Calculated properties

Q: What does HSE06 give for CuHgF3 (space group P-1)?
A: The max abs(m) in Cu atomic spheres is 0.82 μ_B.

Q: What does r2SCAN give for Zn$_4$AuMg$_5$ (space group P4/mmm)?
A: The D(E$_F$) is 0.29 per eV per atom.

Q: What does r2SCAN+rVV10 give for InBiS$_3$ (space group Pnma)?
A: The electron effective mass m* is 0.41 m₀.

Experiment gives Pb2O3 (P21/c) a volume of 15.28 Å³/atom (diffraction).
Q: What does r2SCAN give for Pb$_2$O$_3$ (space group R-3c)?
A: The volume per atom is 15 Å³ per atom.

Q: What does r2SCAN give for GaKAs$_2$O$_7$ (space group P-1)?
A: The bandgap pressure coefficient α$_P$ is 66.5 meV/GPa, the theoretical ∂E$_g$/∂(ln V) is -3.35 eV, the theoretical logarithmic volume derivative of the minimum direct bandgap is -3.54 eV and the hydrostatic bulk modulus is 50.4 GPa.

Q: What does r2SCAN give for GaZn$_3$Pd$_4$La$_2$ (space group P-4m2)?
A: The ρ × λ (worst axis) is 29.2 ×10⁻¹⁶ Ω m².

Q: What does r2SCAN give for ZnCo$_5$Ge$_3$ (space group P6$_3$/mcm)?
A: The occupation n_4p per Ge atom is 3.2 and the E$_F$-referenced center of mass of the occupied Ge 4p partial DOS is -4.77 eV.

Q: What does r2SCAN+rVV10 give for the 2D heterostructure MgI$_2$/MgAl$_2$S$_4$?
A: The binding energy between the layers is 10.0 meV Å⁻², the d$_{int}$ is 3.83 Å and the interface dipole barrier is -0.00379 eV.

Q: What does r2SCAN+rVV10 with HSE06 band edges give for single-layer SnS$_2$ in contact with Cu(100) (remark: the sheet didn't stay whole; this method failed a lab check: a barrier's change between two contacts, against spectra)?
A: The Schottky barrier height for electrons is 0.757 eV and the Schottky barrier height for holes is 1.707 eV.

Task: estimate the r2SCAN result for RbScSe$_2$O$_7$ (space group R-3m).
Answer: bulk modulus K 33 GPa

Q: What does r2SCAN+rVV10 shifted to the HSE06 gap give for Rb2LaUSe4 (space group P2/m)?
A: The high-frequency relative permittivity is 6.08 and the theoretical maximum power conversion efficiency of a 0.5 μm thick solar cell from direct absorption is 29.1 %.

Q: What does r2SCAN give for PdRh$_5$Mg$_2$B$_2$ (space group P4/mbm)?
A: The plasma frequency is 4.39 eV, the root mean square (RMS) electron velocity on the Fermi surface is 3.87 ×10⁵ m/s, the figure of merit ρ$_{0λ}$ is 11.3 ×10⁻¹⁶ Ω m², the smallest intraband plasma frequency is 2.36 eV, the maximum plasma frequency is 6.83 eV and the resistivity–mean free path product along the best axis is 5.10 ×10⁻¹⁶ Ω m².